First-principles data

AM05 run on half-Heusler TiNiSn finished: elastic constant C33 = 247 GPa, elastic constant C44 = 71.5 GPa, elastic constant C66 = 71.5 GPa
PBEsol run on SrNiGa6 (space group P4/mmm) finished: elastic constant C33 = 144.3 GPa, elastic constant C44 = 40.41 GPa, Poisson's ratio (Hill average) = 0.261, longitudinal speed of sound in a polycrystal = 4.509 km/s, transverse speed of sound in a polycrystal = 2.566 km/s, elastic Debye temperature = 324.1 K
PBEsol run on Zr₂PdSi₂ (space group #127) finished: elastic constant C33 = 244.7 GPa, elastic constant C44 = 126.0 GPa, Poisson's ratio (Hill average) = 0.257, longitudinal speed of sound in a polycrystal = 6.489 km/s, transverse speed of sound in a polycrystal = 3.711 km/s, elastic Debye temperature = 481.3 K
BEEF-vdW run on MnV2O4 (space group Fd-3m) finished: elastic constant C33 = 182 GPa, elastic constant C44 = 43.3 GPa, elastic constant C66 = 43.3 GPa
revPBE+D3 run on Mg3Al2Si3O12 (space group Ia-3d) finished: elastic constant C33 = 288 GPa, elastic constant C44 = 91.4 GPa, elastic constant C66 = 91.4 GPa; vs measured: C44 = 92 GPa (pyrope, single crystal, 298 K, adiabatic)
B3LYP run on monoclinic ZrO₂ (space group #14) finished: elastic constant C33 = 306 GPa, elastic constant C44 = 78.3 GPa, elastic constant C66 = 120 GPa
r2SCAN run on InScO3 (space group R3c) finished: elastic constant C33 = 242.0 GPa, elastic constant C44 = 77.22 GPa, Poisson's ratio (Hill average) = 0.316, longitudinal speed of sound in a polycrystal = 7.099 km/s, transverse speed of sound in a polycrystal = 3.679 km/s, elastic Debye temperature = 530.9 K
PBEsol run on Ti₅Li₃ (space group #123) finished: elastic constant C33 = 69.62 GPa, elastic constant C44 = 17.78 GPa, Poisson's ratio (Hill average) = 0.376, longitudinal speed of sound in a polycrystal = 4.478 km/s, transverse speed of sound in a polycrystal = 1.998 km/s, elastic Debye temperature = 258.9 K
r2SCAN run on Cu₃Sc₃SeS₅ (space group #157) finished: elastic constant C33 = 80.52 GPa, elastic constant C44 = 1.64 GPa, Poisson's ratio (Hill average) = 0.448
LDA run on PrRu₄P₁₂ (space group #204) finished: elastic constant C33 = 330 GPa, elastic constant C44 = 110 GPa, elastic constant C66 = 110 GPa
r2SCAN+D4 run on alpha-Sn (space group #227) finished: elastic constant C33 = 68.2 GPa, elastic constant C44 = 33.3 GPa, elastic constant C66 = 33.3 GPa; vs measured: C44 = 36.2 GPa (inelastic neutron scattering)
LDA run on YAgO₂ (space group #166) finished: elastic constant C33 = 290.2 GPa, elastic constant C44 = 9.92 GPa, Poisson's ratio (Hill average) = 0.385